Computed values

When O on N's site in Mg2ZnN2 [I4/mmm] is calculated with r²SCAN with HSE06 band edges (remark: further charges may be stable), the (+1/0) level's depth below the conduction band minimum is 0.04 eV.
We ran DFT (LDA) on GdPd₃ [Pm-3m] and found that its formation energy per atom is -0.87 eV atom⁻¹. Measurements on it find a formation enthalpy of -319 kJ/mol (powder, direct synthesis calorimetry).